Calculated properties

VAsO3 (Pnma, orthorhombic) was studied in a test of r²SCAN+U's magnetic order (no splitting calculated), where its average altermagnetic spin splitting (HSE06) equals 0.000 eV.
Within r2SCAN, BaBiO(AsO4) (P-1, triclinic) is found to have a G-modulus of 23.5 GPa, a Young's modulus of 58.1 GPa, a lateral contraction ratio ν of 0.24, a density of 6.02 g/cm^3, a B of 34.0 GPa and a universal anisotropy index (5G_V/GR + KV/KR − 6) of 2.5.
A V_Si (q = 0) center (4-fold site) in YIrPtSi2 (P4/nmm, tetragonal) (40-atom host supercell, chemical potentials taken from the elemental phases) was studied in r²SCAN+SOC (remark: doubtful: it includes the strain energy of another functional's geometry), where its energy of formation equals 1.38 eV.
Within r²SCAN+U, pyroxene CaNiGe2O6 is found to have a zz component of the Ca electric-field-gradient tensor in its principal axis system of 3.02 ×10²¹ V/m², an EFG asymmetry (Ca) of 0.66, a Ca quadrupolar coupling magnitude of 2.98 MHz, a highest pure quadrupole resonance frequency of calcium of 0.608 MHz, a zz component of the Ni electric-field-gradient tensor in its principal axis system of -0.71 ×10²¹ V/m² and an EFG asymmetry (Ni) of 0.29.
Within r²SCAN with HSE06 band edges, a Pr_Ca center in double perovskite Ca2ScSbO6 (growth conditions giving the lowest defect formation energy) is found to have a formation energy E_f of the defect with charge +1 for a Fermi level at the top of the valence band of -3.33 eV and a formation energy E_f of the defect with charge -1 for a Fermi level at the top of the valence band of 6.56 eV.
Within HSE06 + spin-orbit coupling, hole carriers in CdBe2Se3 (Fdd2, orthorhombic) is found to have a S (300 K, doping 1e+18 cm⁻³) of 454 μV/K, a S (300 K, doping 1e+19 cm⁻³) of 267 μV/K, a S (300 K, doping 1e+20 cm⁻³) of 129 μV/K and a S (300 K, doping 1e+21 cm⁻³) of 37 μV/K.
Y3PdSn3Ge2 (P-62m) was studied in r2SCAN, where its CIE 1976 lightness equals 80, its a* value equals -1, its CIELAB b* equals 3 and its C* equals 4.
The (110) surface of CrIr3 (Pm-3m, cubic) (top layer half a plane of CrIr, then 2 Ir) was studied in r2SCAN, where its μ_loc (topmost Ir atoms) equals 0.35 μB and its μ_loc (topmost Cr atoms) equals 3.24 μB.
Within r2SCAN, La5Al5Sn (P-6m2, hexagonal) is found to have a real part of the relative permittivity at 633 nm of 0.78 and an ε″(633 nm) of 25.
Within MACE-MPA-0 (machine-learned potential), Mn2Pt2Ni5 (C2/m, monoclinic) is found to have an incompressibility of 169 GPa.
Within r2SCAN, Na4PuHf3S8 (R-3m, rhombohedral) is found to have a magnetic moment per atom of 0.00 μB/atom.
spinel FeIn2S4 was studied in r2SCAN, where its ΔE_hull equals 16 meV atom⁻¹, its E_coh equals 3.73 eV per atom and its density equals 4.56 g/cm^3. As measured, it has a density of 4.59 g/cm³ (indite).
Within r²SCAN+rVV10, PbBi4Te7 (P-3m1, trigonal) is found to have a √⟨u²⟩ per Cartesian component for Pb at 298 K of 0.120 Å, a √⟨u²⟩ per Cartesian component for Bi at 298 K of 0.118 Å and a √⟨u²⟩ per Cartesian component for Te at 298 K of 0.106 Å.
Within r2SCAN, Y2Ni4CuGa3 (P-4m2, tetragonal) is found to have a second-order elastic constant C11 of 146 GPa, a second-order elastic constant C12 of 103 GPa, a second-order elastic constant C13 of 112 GPa, a second-order elastic constant C33 of 164 GPa, a second-order elastic constant C44 of 56.2 GPa and a second-order elastic constant C66 of 43.2 GPa.
Co7Ni2Cu (P3m1, trigonal) (at a pressure of 12 GPa) was studied in EAM (force field), where its V/N equals 10.5 Å³ per atom.
ScCu2Al2 (I4/mmm, tetragonal) was studied in r2SCAN, where its spectral extent of optical hyperbolicity equals 0.00 eV and its mean interband ε″ (800–2500 nm) equals 28.
Within r2SCAN, MnV2Se2S2 (C2/m, monoclinic) is found to have a Nv at 300 K of 2.8e+19 cm⁻³, a VB1–VB2 splitting in the spin channel of the VBM of 0.35 eV and a ΔE to VB top of opposite spin of 0.08 eV.
Within HSE06, half-Heusler TiPtGe (F-43m, cubic) is found to have a V/N of 17.4 Å³ per atom.
Within r2SCAN, BaAgZn2 (Cmcm, orthorhombic) is found to have an E_f of -0.20 eV per atom.
The (100) surface of CdBeTe2 (Pmc21, orthorhombic) (top layer BeTe, then CdTe, from the bulk band edges) was studied in HSE06, where its surface IP equals 5.54 eV.
PdRh3Te6 (R3, rhombohedral) was studied in r2SCAN, where its palladium 4d occupation number per atom equals 9.2, its palladium 4d band centre (filled states only, Fermi level at zero) equals -3.73 eV, its rhodium 4d occupation number per atom equals 8.4, its rhodium 4d band centre (filled states only, Fermi level at zero) equals -2.86 eV, its tellurium 5s occupation number per atom equals 1.8 and its tellurium 5s band centre (filled states only, Fermi level at zero) equals -11.93 eV.
Within PBEsol, LaCN2F (Cmcm, orthorhombic) is found to have a Debye temperature ΘD from the average sound velocity of 402.9 K.
Within r²SCAN+rVV10, C6H5IO (P212121, orthorhombic) is found to have a V/N of 12.0 Å³ per atom. In experiments on it, the volume is 12.66 Å³/atom (208 K, diffraction).
BaCu8Mg2V6O26 (Pm, monoclinic) was studied in r²SCAN+U, where its calculated bandgap energy equals 0.83 eV.
The (20-1) surface of Nd3Si2S8Br (C2/c, monoclinic) (top layer S, then S, S and S, from the bulk band edges) was studied in HSE06 (remark: 4f levels left out), where its surface electron affinity χ equals 3.52 eV.
LiAlAs2O7 (C2) was studied in r2SCAN (remark: without LO-TO splitting), where its ω_max(Γ) equals 973 1/cm.
Within PBEsol+DMFT, PdAu2 (C2/m, monoclinic) is found to have a max. long-lived d moment (PM state) of 0.016 μB, a max. instantaneous d moment of 0.619 μB and a quasiparticle mass enhancement 1/Z of 1.021.
In15SnO24 (C2, monoclinic) was studied in r2SCAN, where its dNN(Sn–O) equals 2.07 Å and its dNN(In–O) equals 2.13 Å.
Within r2SCAN, NaGdO2 (I41/amd, tetragonal) is found to have a magnetic moment per atom of 0.00 μB/atom.
Within r2SCAN, V3B4 (Immm, orthorhombic) (ε_[100] = -1%, uniaxial) is found to have a longest center-to-vertex distance in the V coordination polyhedron of 2.355 Å and an average transverse strain of 0.176 %.
Within rev-vdW-DF2, ordered ReSe1.5Te0.5 (P3m1, trigonal) is found to have a V/N of 21.4 Å³ per atom.
Zr6RuSb2 (P-62m, hexagonal) was studied in r2SCAN, where its ħω_p equals 3.0 eV, its rms Fermi velocity equals 0.28 ×10⁶ m/s, its density of states at the Fermi level for both spins equals 0.92 per eV per atom, its λ equals 0.95, its electron-phonon coupling parameter for transport equals 1.05 and its phonon energy at which the cumulative transport electron-phonon coupling reaches half its total equals 11 meV.